Calculated properties

crystal, space group, system, lab value, functional, calculated band gap [eV]
Hf₃RuPd₂(1 1 0) slab, P4/mmm, 4.5 Å thick layer, -, HSE06, 0.0
Cs₂V₅O₁₃, I4mm, -, -, r2SCAN, 1.0
Ga₃AsTe₂Se, Cm, -, -, an optimally tuned hybrid with spin-orbit coupling, 1.5
B3 AlP, -, under +4.5% shear between [110] and [001], "unstrained AlP (F-43m): band gap = 2.45 eV (300 K, indirect absorption edge)", r2SCAN, 1.7
CuCrHfS₄, P2/m, -, -, HSE06, 1.1
Ag₃Sn₃Ge₂Sb₆, I4̄3m, -, -, HSEsol, 1.0
monoclinic WO₃, P2₁/c, with r2SCAN cell and atomic positions, band gap = 2.6 eV, B3LYP, 3.3
cubic perovskite KTaO₃, -, +1% (110) biaxial strain, "unstrained KTaO3 (Pm-3m): band gap = 3.6 eV (powder, diffuse reflectance absorption spectroscopy)", PBEsol, 2.0